Computed values

We ran r2SCAN meta-GGA on orthorhombic Ag5VS4Cl2 (Amm2) and found that its ratio of bulk modulus to shear modulus is 6.40, its speed of longitudinal sound waves is 3.53 km s⁻¹, its transverse speed of sound is 1.27 km s⁻¹, its v_m is 1.44 km s⁻¹, its Debye characteristic temperature is 154 K and its theoretical minimum κ_L is 0.43 W/m-K.
When orthorhombic MnGaAl3 (Imma) is calculated with r2SCAN meta-GGA, the formation energy is -0.08 eV atom⁻¹.
When tetragonal Eu2GeMoO8 (I-4) is calculated with r2SCAN meta-GGA, the calculated E_g is 0.40 eV.
When RbK2CoO4 (I-42m) is calculated with r2SCAN + spin-orbit coupling, the MAE/V is 1.67 MJ/m³ and the E_MCA is 1.5 meV per magnetic atom.
When rhombohedral K6SbF12 (R-3) is calculated with HSE06 hybrid DFT, the calculated E_g is 0.00 eV.
We ran r2SCAN meta-GGA on orthorhombic CaEuRh2In4 (Amm2) and found that its Ca-3d N(E_F) per eV per Ca atom is 0.27, its Eu-5d N(E_F) per eV per Eu atom is 0.39, its Eu-4f N(E_F) per eV per Eu atom is 1.16, its Rh-4d N(E_F) per eV per Rh atom is 0.47, its In-5s N(E_F) per eV per In atom is 0.051 and its In-5p N(E_F) per eV per In atom is 0.41.
We ran DFT (PBEsol) on the (100) surface of MnNi3 (I4/mmm) (8.8 Å film) and found that its work function φ is 4.75 eV.
When tetragonal Ra3VO5 (I4/mcm) is calculated with r2SCAN+U, the magnetic moment is 0.00 μB/atom.
When tetragonal Co2HfGa (P4/mmm) is calculated with DFT-LDA (remark: doubtful: it includes the strain energy of another functional's geometry), the energy relative to the composition-weighted average of CoGa and CoHf in their Pm-3m forms is -90.03 meV/atom.
When NbRu2Pd (P4/mmm) is calculated with r2SCAN meta-GGA, the mean imaginary dielectric constant ε₂ due to interband transitions at wavelengths of 800 to 2500 nm is 42.
When ZnRu2O6 (P42/mnm) is calculated with r2SCAN meta-GGA, the E(VB) − E(VB−1) in the spin channel of the valence-band maximum is 0.00 eV.
We ran PET-OMat-S+D3(BJ) (machine-learned potential) on tetragonal BeCdSn2As4 (I-4) and found that its bulk modulus B_0 is 59 GPa.
We ran r2SCAN meta-GGA on LiIO3 (P63) and found that its atomic volume is 13.4 A^3/atom. In the lab, it shows a volume of 13.44 Å³/atom (diffraction).
When orthorhombic Sc6MgIn5 (Immm) is calculated with r2SCAN meta-GGA, the L* is 79, the CIELAB red-green coordinate a* is 1, the CIE 1976 b* coordinate is 3 and the C* (CIELAB color) is 4.
We ran r2SCAN meta-GGA on tetragonal Ta5Mo2 (I4/mmm) and found that its lattice parameter a is 3.240 Å, its c-axis lattice parameter is 22.99 Å, its ρ is 15.10 g/cm3, its average nearest-neighbour interatomic distance is 2.797 Å and its shortest interatomic distance is 2.770 Å.
We ran r2SCAN+U on triclinic Bi2CoPd3O8 (P-1) and found that its ratio of absorption cross-section to particle volume for a small sphere suspended in water at wavelengths of 400 to 700 nm is 7.0 μm²/μm³ and its ratio of absorption cross-section to particle volume for a small sphere suspended in water at wavelengths of 700 to 1350 nm is 7.8 μm²/μm³.
We ran r2SCAN with HSE06 band edges on an O vacancy (V_O) in triclinic CaHfTi2O7 (P-1) (Wyck. 2i, x/a = 0.07, y/b = 0.22, z/c = 0.79) (remark: further charges may be stable) and found that its zero-phonon transition energy for hole capture by the q = +1 defect is 3.72 eV, its structural relaxation energy after a defect of charge +1 captures a hole is 0.47 eV, its average vibrational quantum for hole capture by a center of charge +1 is 78 meV, its Huang–Rhys factor (lower bound) for hole capture in the +1 charge state is 6.0, its classical hole capture barrier (q = +1) is 5.68 eV and its PL peak position for radiative hole capture by the +1 charge state is 3.25 eV.
When sinhalite (MgAlBO4) (at 300 kelvin) is calculated with r2SCAN meta-GGA, the phononic part of the thermal conductivity is 19 W/m-K, the κ_L (isotopically pure) is 19 W/m-K, the lattice thermal conductivity at a grain size of 100 nm is 12 W/m-K, the lattice thermal diffusivity is 6.7 mm²/s, the isochoric heat capacity per unit volume is 2.86 MJ/(m³ K) and the heat-capacity-weighted anharmonic linewidth (% of frequency) is 0.95.
When orthorhombic BaLaAuTe2Se (Cmcm) is calculated with r2SCAN+rVV10, the shortest Au–Se bond length is 2.74 Å, the shortest Au–Te bond length is 2.76 Å, the shortest La–Se bond length is 3.01 Å and the shortest Ba–Se bond length is 3.28 Å.
We ran DD-r2SCANH on monoclinic N (C2/c) (P = 6 GPa) and found that its calculated E_g is 12.33 eV. In experiments on N2 (Pa-3), the optical gap is 8.5 eV (film, 6 K, VUV absorption).
We ran HSE06 hybrid DFT on Mg2Zr2Zn (I4/mmm) and found that its electronic density of states near the Fermi level (within about 0.2 eV) is 0.555 states/eV per atom.
We ran r2SCAN meta-GGA on tetragonal YSc(AsO4)2 (I-4m2) and found that its electron polaron coupling constant α is 2.17, its electron-polaron binding energy E_b is 150 meV, its e⁻ polaron eff. mass is 0.89 mₑ, its hole Fröhlich parameter α_h is 5.52 and its ⟨ħω_LO⟩ is 67 meV.
When monoclinic Mn2ThO6 (C2/m) is calculated with r2SCAN+U, the distance to the convex hull is 72 meV/atom, the ρ is 6.60 g/cm3 and the formation enthalpy with spin-orbit coupling is -2.607 eV atom⁻¹.
We ran r2SCAN meta-GGA on Sc4Ru3Al (P4/mmm) and found that its interband contribution to ε_2 at 0.5 eV is 55, its interband contribution to ε_2 at 0.75 eV is 26, its interband contribution to ε_2 at 1 eV is 19, its interband contribution to ε_2 at 1.25 eV is 18, its interband contribution to ε_2 at 1.5 eV is 18 and its interband contribution to ε_2 at 2 eV is 17.